Simulation summary

KTiO5As in #33; r²SCAN+D3; cell volume per atom 14.4 A^3/atom [measured: volume = 14.56 Å³/atom (diffraction)]
Al2Hf5N3 in R-3m; r2SCAN; cell volume per atom 14.8 A^3/atom
Sr2CrO4 in P21/c; r²SCAN+U; cell volume per atom 14.9 A^3/atom [measured: Sr2CrO4 (Pna21): volume = 14.80 Å³/atom (diffraction)]
CoMn in #221; MACE-MPA-0 (machine-learned potential); cell volume per atom 11.9 A^3/atom